Calculated properties

Ir5In (P-62m)
functional: PBEsol
min. optical phonon freq. at Γ (imag. as negative): 102.2 cm^-1
ab-plane electron-phonon resistivity at 300 K: 35.74 micro-ohm cm
c-axis ρe-ph at 300 K: 26.47 micro-ohm cm
electron-phonon coupling parameter: 0.383
mean free path of electrons at 300 K: 3.995 nm

AlBNP (Pmm2), under biaxial strain of -3% in the (010) plane
functional: r2SCAN
min. optical phonon freq. at Γ (imag. as negative): 282.7 cm^-1

Sr2ZnO3 (Immm)
functional: HSE06
min. optical phonon freq. at Γ (imag. as negative): -93.34 cm^-1

L10 NiFe (P4/mmm), shear strain of +2.4% between the [001] and [100] directions
functional: MACE-MPA-0 (machine-learned potential)
min. optical phonon freq. at Γ (imag. as negative): 165.9 cm^-1

S (Cmme), at 1 GPa
functional: rVV10
min. optical phonon freq. at Γ (imag. as negative): 89.39 cm^-1

InGa3NP2As (Pmm2), -3% biaxial strain in the (001) plane
functional: r2SCAN
min. optical phonon freq. at Γ (imag. as negative): 74.63 cm^-1

rhombohedral Bi2Te3 (R-3m), +3% uniaxial strain along [11-20], other dimensions held
functional: SevenNet-l3i5+D3(BJ) (machine-learned potential)
min. optical phonon freq. at Γ (imag. as negative): 34.77 cm^-1

AuIn (I41/amd)
functional: PET-MAD-S 1.6 (machine-learned potential)
min. optical phonon freq. at Γ (imag. as negative): 23.19 cm^-1

CoNi2Sn8 (P-1)
functional: MACE-MPA-0 (machine-learned potential)
min. optical phonon freq. at Γ (imag. as negative): 39.76 cm^-1

GeBiTe3 (R-3), +4.5% strain along the [1-100] axis, no transverse cell relaxation
functional: PET-OMat-S+D3(BJ) (machine-learned potential)
min. optical phonon freq. at Γ (imag. as negative): 24.73 cm^-1

YGa (Cmcm), on the lattice of YSi
functional: SevenNet-0 (machine-learned potential)
min. optical phonon freq. at Γ (imag. as negative): 98.47 cm^-1

PbZn4Se2Te3 (R3m)
functional: PET-MAD-S 1.6+D3(BJ) (machine-learned potential)
min. optical phonon freq. at Γ (imag. as negative): -42.58 cm^-1

Rb2HfF4Cl2 (C2/m)
functional: r2SCAN
min. optical phonon freq. at Γ (imag. as negative): 32.54 cm^-1
average high-frequency dielectric constant: 2.307
n∞ (orientational average): 1.519

Mg2Al2S2Se3 (P-3m1), -4.5% uniaxial strain along [1-100]
functional: PET-OMAD-S+D3(BJ) (machine-learned potential)
min. optical phonon freq. at Γ (imag. as negative): 31.11 cm^-1

WTiRh6 (P-6m2)
functional: MACE-MPA-0 (machine-learned potential)
min. optical phonon freq. at Γ (imag. as negative): 97.29 cm^-1

Nb5Pt3 (Cmmm)
functional: HSE06
min. optical phonon freq. at Γ (imag. as negative): 49.42 cm^-1

ordered Hg0.2Zn0.8Te (R3m), uniaxial strain ∥ [1-100]: +3%
functional: Stillinger-Weber (force field)
min. optical phonon freq. at Γ (imag. as negative): 26.35 cm^-1

W2MoNi (Fm-3m)
functional: PET-OMat-S (machine-learned potential)
min. optical phonon freq. at Γ (imag. as negative): 104.0 cm^-1

ZrTiAg (I4mm), +2% strain along the [100] axis, no transverse cell relaxation
functional: PET-OMat-S (machine-learned potential)
min. optical phonon freq. at Γ (imag. as negative): 110.7 cm^-1

NbV4Co (F-43m)
functional: PET-OMat-S (machine-learned potential)
min. optical phonon freq. at Γ (imag. as negative): 123.0 cm^-1

Ta3AlC2 (P63/mmc)
functional: PET-OMAD-S (machine-learned potential)
min. optical phonon freq. at Γ (imag. as negative): 48.20 cm^-1

LiYCu4 (F-43m)
functional: r2SCAN
min. optical phonon freq. at Γ (imag. as negative): 126.2 cm^-1

D022 TaPd3 (I4/mmm), +1.5% biaxial strain in the (001) plane
functional: PBEsol
min. optical phonon freq. at Γ (imag. as negative): 122.6 cm^-1

Pt8Pd (I4/mmm)
functional: r2SCAN
min. optical phonon freq. at Γ (imag. as negative): 99.30 cm^-1

In6N5As (P31m)
functional: GAM
min. optical phonon freq. at Γ (imag. as negative): 74.97 cm^-1

ZnLuNO (Pmma)
functional: PBEsol
min. optical phonon freq. at Γ (imag. as negative): -75.24 cm^-1

LaYCN2O2 (P3m1)
functional: PBEsol
min. optical phonon freq. at Γ (imag. as negative): 105.6 cm^-1
average high-frequency dielectric constant: 4.242
mean κ_lat (T = 300 K): 4.624 W/m·K
phonon thermal conductivity perpendicular to the c-axis at 300 K: 5.582 W/m·K
c-axis lattice thermal conductivity at 300 K: 2.710 W/m·K
lattice thermal conductivity (κxx + κyy + κzz)/3 at 300 K with one isotope per element: 4.624 W/m·K

C16H30Si2 (P-1), at 1.5 gigapascals
functional: r²SCAN+D3(BJ)
min. optical phonon freq. at Γ (imag. as negative): 64.43 cm^-1

Li3Sc3Ag3Al2Ga (Imm2), under biaxial strain of +0.5% in the (001) plane
functional: r2SCAN
min. optical phonon freq. at Γ (imag. as negative): 69.35 cm^-1

ordered ZrS0.5Se1.25Te0.25 (P3m1)
functional: r²SCAN+D3(BJ)
min. optical phonon freq. at Γ (imag. as negative): 17.17 cm^-1

tungstenite (WS2) (P63/mmc), uniaxial strain ∥ [1-100]: -3%
functional: rev-vdW-DF2
min. optical phonon freq. at Γ (imag. as negative): 25.36 cm^-1
mean κ_lat (T = 300 K): 122.7 W/m·K
phonon thermal conductivity perpendicular to the c-axis at 300 K: 182.7 W/m·K
c-axis lattice thermal conductivity at 300 K: 2.855 W/m·K
lattice thermal conductivity (κxx + κyy + κzz)/3 at 300 K with one isotope per element: 163.2 W/m·K
experiment: unstrained WS2 (P63/mmc): thermal conductivity 53 W/(m K) (bilayer), thermal conductivity 124 W/(m K) (in the basal plane, 295 K), thermal conductivity 2.9 W/(m K) (along c, 295 K, frequency-domain thermoreflectance)

Co2AgCu3 (P4/mmm)
functional: PBEsol
min. optical phonon freq. at Γ (imag. as negative): 78.97 cm^-1